DFT results

Rh3LaB2 (space group P6/mmm); DFT (r2SCAN); superconducting gap: 0.97 meV; gap spread: 74 %; London penetration depth: 52 nm; coherence length: 63 nm; Sommerfeld coefficient with phonon enhancement: 13 mJ/(K² mol of formula units); states of both spins at Fermi level: 0.49 per eV per atom [experiment: Sommerfeld coefficient = 11.82 mJ/(mol K²) (from the heat capacity, on a polycrystal)]
PbZrFe (space group Ima2); PBEsol+DMFT; electronic heat capacity coefficient γ: 6.633 mJ/(mol K²)
Ga2Zn3Cu6 (space group C2/m); DFT (r2SCAN); energy above hull: 87 meV/atom; cohesive energy: 3.08 eV/atom; states at Fermi level: 0.20 per eV per atom; unenhanced Sommerfeld coefficient: 5.1 mJ/(mol K²); density: 8.27 g/cm³
Al2CoFe (110) surface (space group Fm-3m), thickness t = 6.0 Å; PBEsol+DMFT; electronic heat capacity coefficient γ: 38.964 mJ/(mol K²)
Ga2Rh4MnMg (space group P4/mmm); DFT (r2SCAN); energy above hull: 0.0 meV/atom; cohesive energy: 4.76 eV/atom; states at Fermi level: 0.41 per eV per atom; unenhanced Sommerfeld coefficient: 7.76 mJ/(mol K²); density: 9.52 g/cm³
epsilon-FeSi-type NiSi; DFT (r2SCAN); electron phonon coupling lambda: 0.24; three lowest branches share of lambda: 34 %; superconducting temperature: 0.00 K; superconducting temperature anisotropic: 0.00 K; Sommerfeld coefficient with phonon enhancement: 1.6 mJ/(K² mol of formula units); states of both spins at Fermi level: 0.27 per eV per atom [experiment: NiSi (Pnma): Sommerfeld coefficient = 1.73 mJ/(mol K²)]
Ga3BN2P2 (space group P-4m2); DFT (PBEsol); lowest optical phonon at the zone centre (negative if imaginary): 116.2 cm⁻¹; mean linear thermal expansion coefficient at 300 K: 4.375 10⁻⁶/K; mean Grüneisen parameter at 300 K: 0.822; heat capacity at constant pressure at 300 K: 149.52 J/(mol K); entropy at 298.15 K: 141.76 J/(mol K)
AuBaAs2 (space group Cmcm); r2SCAN+rVV10; energy above hull: 48 meV/atom; cohesive energy: 3.81 eV/atom; states at Fermi level: 0.37 per eV per atom; unenhanced Sommerfeld coefficient: 3.44 mJ/(mol K²); density: 8.13 g/cm³; formation energy with spin-orbit coupling: -0.780 eV/atom
NbTaHfC3 (space group P3m1), (11-20) plane strained biaxially by +1.2%; PBEsol+DMFT; electronic heat capacity coefficient γ: 4.242 mJ/(mol K²)
TlPt5Si (space group P4/mmm); DFT (r2SCAN); energy above hull: 20 meV/atom; cohesive energy: 5.40 eV/atom; states at Fermi level: 0.43 per eV per atom; unenhanced Sommerfeld coefficient: 7.07 mJ/(mol K²); density: 17.63 g/cm³; formation energy with spin-orbit coupling: -0.339 eV/atom
L10 PtCo (space group P4/mmm), (001) plane strained biaxially by +4.5%; PBEsol+DMFT; electronic heat capacity coefficient γ: 56.68 mJ/(mol K²)
YMg3Pt2 (space group Pmc21); DFT (r2SCAN); energy above hull: 1 meV/atom; cohesive energy: 4.31 eV/atom; states at Fermi level: 0.45 per eV per atom; unenhanced Sommerfeld coefficient: 6.36 mJ/(mol K²); density: 7.70 g/cm³; formation energy with spin-orbit coupling: -0.851 eV/atom
Cd4CsAs3 (space group P4/mmm); r2SCAN+rVV10; isochoric heat capacity (50 K): 109.6 J/(mol K); isochoric heat capacity (100 K): 163.2 J/(mol K); isochoric heat capacity (200 K): 188.8 J/(mol K); isochoric heat capacity (298 K): 194.4 J/(mol K); isochoric heat capacity (600 K): 198.4 J/(mol K); isochoric heat capacity (1000 K): 199.2 J/(mol K)
Nb3IrS6 (space group P6322); DFT (r2SCAN); energy above hull: 29 meV/atom; cohesive energy: 5.54 eV/atom; states at Fermi level: 0.24 per eV per atom; unenhanced Sommerfeld coefficient: 5.7 mJ/(mol K²); density: 6.35 g/cm³; formation energy with spin-orbit coupling: -1.124 eV/atom
GaCo4Y4 (space group C2/m); r2SCAN+DMFT at 600 K with a fixed double counting; magnetic ions' share of the states at the poorer edge of the gap by DMFT, taken as 0 if there is no gap or a wide band sets it: 0.00 %; electronic heat capacity coefficient by DMFT: 34.2 mJ/(mol K²)
CoTa4P (space group P4/mcc); DFT (r2SCAN); energy above hull: 109 meV/atom; cohesive energy: 7.13 eV/atom; states at Fermi level: 0.48 per eV per atom; unenhanced Sommerfeld coefficient: 6.84 mJ/(mol K²); density: 14.58 g/cm³; formation energy with spin-orbit coupling: -0.489 eV/atom
Ni3S2 (space group R32); PBEsol+DMFT at 600 K with a fixed double counting; magnetic ions' share of the states at the poorer edge of the gap by DMFT, taken as 0 if there is no gap or a wide band sets it: 0.00 %; electronic heat capacity coefficient by DMFT: 7.5 mJ/(mol K²) [experiment: Sommerfeld coefficient = 8.1 mJ/(mol K²) (at low temperatures, by heat-pulse calorimetry)]
HfFeGe (space group I4/mmm); PBEsol+DMFT; electronic heat capacity coefficient γ: 26.817 mJ/(mol K²)
PdPbO2 (space group Imma); DFT (r2SCAN); isochoric heat capacity (50 K): 23.2 J/(mol K); isochoric heat capacity (100 K): 42.8 J/(mol K); isochoric heat capacity (200 K): 69.2 J/(mol K); isochoric heat capacity (298 K): 82.4 J/(mol K); isochoric heat capacity (600 K): 94.8 J/(mol K); isochoric heat capacity (1000 K): 98.0 J/(mol K)
FeZnBa2O6 (space group Fm-3m); r2SCAN+U; energy above hull: 114 meV/atom; states at Fermi level: 0.57 per eV per atom; unenhanced Sommerfeld coefficient: 13.4 mJ/(mol K²); density: 6.46 g/cm³
Ir2CoCr9 (space group Immm); PBEsol+DMFT; electronic heat capacity coefficient γ: 55.62 mJ/(mol K²)
ZnAg2Mg2 (space group C2/m); DFT (r2SCAN); energy above hull: 75 meV/atom; cohesive energy: 2.24 eV/atom; states at Fermi level: 0.27 per eV per atom; unenhanced Sommerfeld coefficient: 3.15 mJ/(mol K²); density: 6.22 g/cm³
AlFeSi2 (space group Cmcm), +4.5% axial strain in the [001] direction; PBEsol+DMFT; electronic heat capacity coefficient γ: 4.936 mJ/(mol K²)
GaInSb2 (space group I-42d); r2SCAN+rVV10; vibrational entropy (50 K): 28.4 J/(mol K); vibrational entropy (100 K): 68.0 J/(mol K); vibrational entropy (200 K): 125.6 J/(mol K); vibrational entropy (298 K): 163.2 J/(mol K); vibrational entropy (600 K): 231.2 J/(mol K); vibrational entropy (1000 K): 282.0 J/(mol K)